Calculated properties

r2SCAN+rVV10 run on ZnZr2N2Cl4 in Pmm2 finished: average volume per atom = 21.1 Å3/atom
PET-OMAD-S (machine-learned potential) run on CaCd in R-3m finished: average volume per atom = 26.7 Å3/atom
DFT (PBE) run on δ-Al3Ni2, at 4 GPa finished: average volume per atom = 13.5 Å3/atom
LAK run on RbLaO2 in R-3m finished: average volume per atom = 20.2 Å3/atom [experimental value: volume = 19.82 Å³/atom (diffraction)]
r2SCAN+rVV10 run on Sr3CaPt2 in P-4m2 finished: average volume per atom = 31.2 Å3/atom
PET-OMAD-S (machine-learned potential) run on Ta2Si in I4/mcm finished: average volume per atom = 15.8 Å3/atom
r2SCAN meta-GGA run on NaHg in Cmcm finished: average volume per atom = 25.1 Å3/atom [experimental value: volume = 25.26 Å³/atom (diffraction)]
r2SCAN meta-GGA run on B2NP in P3m1 finished: average volume per atom = 8.8 Å3/atom
r2SCAN+rVV10 run on LiSnBr3 in R3c finished: average volume per atom = 28.8 Å3/atom
r2SCANh run on Lu3TaO7 in P-1 finished: average volume per atom = 12.7 Å3/atom
r2SCAN meta-GGA run on Nb3Mn8Al in P3m1 finished: average volume per atom = 14.0 Å3/atom
DFT (PBE) run on CsBa2Cl5 in I4/mcm finished: average volume per atom = 35.6 Å3/atom
r2SCAN+rVV10 run on AlPS4 in P-42c finished: average volume per atom = 24.1 Å3/atom [experimental value: AlPS4 (P222): volume = 23.99 Å³/atom (diffraction)]
r2SCAN+rVV10 run on 1T-Ta2CS2 in P-3m1 finished: average volume per atom = 16.0 Å3/atom
r2SCAN meta-GGA run on Hg2Pt3O8 in P6_3/mmc finished: average volume per atom = 13.7 Å3/atom
DFT (PBEsol) run on AgIn in P-6m2 finished: average volume per atom = 19.9 Å3/atom
r2SCAN+U run on Cu2Ni2PdF10 in P21/c finished: average volume per atom = 11.8 Å3/atom
r2SCAN meta-GGA run on TiIrP in Pnma finished: average volume per atom = 13.8 Å3/atom
r2SCAN meta-GGA run on AlScIn2N4 in I-4m2 finished: average volume per atom = 11.4 Å3/atom
r2SCAN meta-GGA run on rocksalt YAs finished: average volume per atom = 24.7 Å3/atom [experimental value: volume = 24.21 Å³/atom (diffraction)]
DFT (PBEsol) run on B20 PdAl finished: average volume per atom = 14.3 Å3/atom
DFT (PBEsol) run on silver subfluoride (Ag2F) in P-3m1 finished: average volume per atom = 14.3 Å3/atom [experimental value: volume = 14.56 Å³/atom (diffraction)]
r2SCAN+rVV10 run on CoMnS2 in P-3m1 finished: average volume per atom = 14.7 Å3/atom
DFT (PBE) run on TmPt2In in Fm-3m finished: average volume per atom = 19.2 Å3/atom